Experiment gives unstrained InN (P63mc) a volume of 15.39 Å³/atom (diffraction). According to DFT-PBE, indium mononitride (-3% biaxial strain in the (0001) plane) has a cell volume per atom of 15 A^3/atom.
At the DFT (r2SCAN) level, tetragonal CuRh2O4 shows a density of 7.27 g/cc, a formation energy with respect to competing phases of 19 meV atom⁻¹, an atomisation energy per atom of 4.59 eV per atom and a Fermi-level density of states of 0.33 per eV per atom.